Simulation summary

| formula | symmetry | functional | result | measured |
|---|---|---|---|---|
| Y2NiRh | Amm2 | r²SCAN | elastic shear modulus 30.6 GPa; Young's modulus 82.5 GPa; Poisson's ratio 0.35; ρ_calc 6.82 g/cm3; incompressibility K 90.6 GPa; universal anisotropy index (5G_V/GR + KV/KR − 6) 0.73 | - |
| Nb3Mo7 | C2/m | r²SCAN | elastic shear modulus 103 GPa; Young's modulus 270 GPa; Poisson's ratio 0.31; ρ_calc 9.71 g/cm3; incompressibility K 243 GPa; universal anisotropy index (5G_V/GR + KV/KR − 6) 0.47 | - |
| Mg3AlB6O | R3m | r²SCAN | elastic shear modulus 132 GPa; Young's modulus 314 GPa | - |
| BaLaAl4 | F-43m | r²SCAN | elastic shear modulus 39.9 GPa; Young's modulus 96.9 GPa; Poisson's ratio 0.21; ρ_calc 4.48 g/cm3; incompressibility K 56.3 GPa; universal anisotropy index (5G_V/GR + KV/KR − 6) 0.01 | - |
| Ta6BiSb | Pm-3 | r²SCAN | elastic shear modulus 80 GPa; Young's modulus 211 GPa | - |
| FeGa2SeS3 | P1 | r²SCAN | elastic shear modulus 26.5 GPa; Young's modulus 66.8 GPa; Poisson's ratio 0.26; ρ_calc 4.00 g/cm3; incompressibility K 46.1 GPa; universal anisotropy index (5G_V/GR + KV/KR − 6) 1.1 | - |
| MnSi2B2O8 | P2_1/c | r²SCAN+U | elastic shear modulus 64 GPa; Young's modulus 164 GPa | - |
| YNbN2 | P63/mmc | r²SCAN | elastic shear modulus 167 GPa; Young's modulus 409 GPa; Poisson's ratio 0.22; ρ_calc 7.16 g/cm3; incompressibility K 246 GPa; universal anisotropy index (5G_V/GR + KV/KR − 6) 0.03 | - |
| cerium oxytelluride | I4/mmm | r²SCAN | elastic shear modulus 36.0 GPa; Young's modulus 92.4 GPa; Poisson's ratio 0.28; ρ_calc 6.77 g/cm3; incompressibility K 69.6 GPa; universal anisotropy index (5G_V/GR + KV/KR − 6) 1.1 | - |
| Pd3Au2Sn2 | C2/m | r²SCAN | elastic shear modulus 14.4 GPa; Young's modulus 41.5 GPa; Poisson's ratio 0.44; ρ_calc 12.9 g/cm3; incompressibility K 110 GPa; universal anisotropy index (5G_V/GR + KV/KR − 6) 15 | - |
| Sr2MnPd3Sb4 | P-4m2 | r²SCAN | elastic shear modulus 22.8 GPa; Young's modulus 62.1 GPa; Poisson's ratio 0.36; ρ_calc 7.24 g/cm3; incompressibility K 74.9 GPa | - |
| L12 ytterbium trialuminide | - | GGA-PBEsol | elastic shear modulus 68 GPa; Young's modulus 156 GPa | shear modulus 73.6 GPa (polycrystal, 295 K, resonant ultrasound spectroscopy), Young's modulus 174 GPa (polycrystal, PECS sintered, resonant ultrasound spectroscopy) |
| YIrSi | Pnma | r²SCAN | elastic shear modulus 81 GPa; Young's modulus 205 GPa | - |
| CaHf2Pt2 | I4/mmm | r²SCAN | elastic shear modulus 41.9 GPa; Young's modulus 112 GPa; Poisson's ratio 0.34; ρ_calc 11.6 g/cm3; incompressibility K 118 GPa; universal anisotropy index (5G_V/GR + KV/KR − 6) 0.28 | - |
| GaHf5S8 | C2/m | r²SCAN | elastic shear modulus 32.9 GPa; Young's modulus 82.6 GPa; Poisson's ratio 0.26; ρ_calc 6.80 g/cm3; incompressibility K 55.0 GPa; universal anisotropy index (5G_V/GR + KV/KR − 6) 0.67 | - |
| Au2AgGa | P4/mmm | r²SCAN | elastic shear modulus 9.0 GPa; Young's modulus 26.2 GPa; Poisson's ratio 0.46; ρ_calc 13.9 g/cm3; incompressibility K 116 GPa; universal anisotropy index (5G_V/GR + KV/KR − 6) 4.9 | - |